## EuNi2P2 (I4/mmm)
GGA-PBE results
cell volume per atom: 15 Å³/atom
observed: volume = 14.68 Å³/atom (diffraction)

## β-Li3Sb, uniaxial strain ε = -1.6% along [110]
GGA-PBEsol results
cell volume per atom: 17 Å³/atom
observed: unstrained Li3Sb (Fm-3m): volume = 17.75 Å³/atom (diffraction)

## Cr3Si-type Nb3Sb
PET-OMAD-S (machine-learned potential) results
cell volume per atom: 18 Å³/atom
observed: volume = 18.24 Å³/atom (diffraction)

## CrGe2 (I4/mmm)
r²SCAN results
cell volume per atom: 14 Å³/atom

## hexagonal LiNiAl2 (P63/mmc)
r²SCAN results
cell volume per atom: 14 Å³/atom

## hexagonal Zr2BiN (P63/mmc)
r2SCAN+rVV10 results
cell volume per atom: 18 Å³/atom

## monoclinic Rb3HfSbS2 (Cm)
r2SCAN+rVV10 results
cell volume per atom: 34 Å³/atom

## Sc3BPb (Pm-3m)
PET-OMAD-S (machine-learned potential) results
cell volume per atom: 20 Å³/atom
observed: volume = 19.75 Å³/atom (diffraction)

## monoclinic NaTlHPO3 (C2)
r2SCAN+rVV10 results
cell volume per atom: 15 Å³/atom

## NaBa4B3N6 (Im-3m)
GGA-PBE results
cell volume per atom: 18 Å³/atom
observed: volume = 17.72 Å³/atom (diffraction)

## 19H-SiC
r²SCAN results
cell volume per atom: 10 Å³/atom
observed: volume = 10.34 Å³/atom (diffraction)

## monoclinic HfCl4 (P2/c)
PBE+D3(BJ) results
cell volume per atom: 27 Å³/atom
observed: volume = 27.35 Å³/atom (diffraction)

## cubic ordered Na1.75Li0.25O (P-43m)
PET-OMAD-S (machine-learned potential) results
cell volume per atom: 13 Å³/atom

## monoclinic NaAs (P21/c)
HSEsol results
cell volume per atom: 23 Å³/atom

## rhombohedral ZrSiC2 (R3m)
r²SCAN results
cell volume per atom: 13 Å³/atom

## hexagonal CaCd(CO3)2 (P-6)
HSE results
cell volume per atom: 12 Å³/atom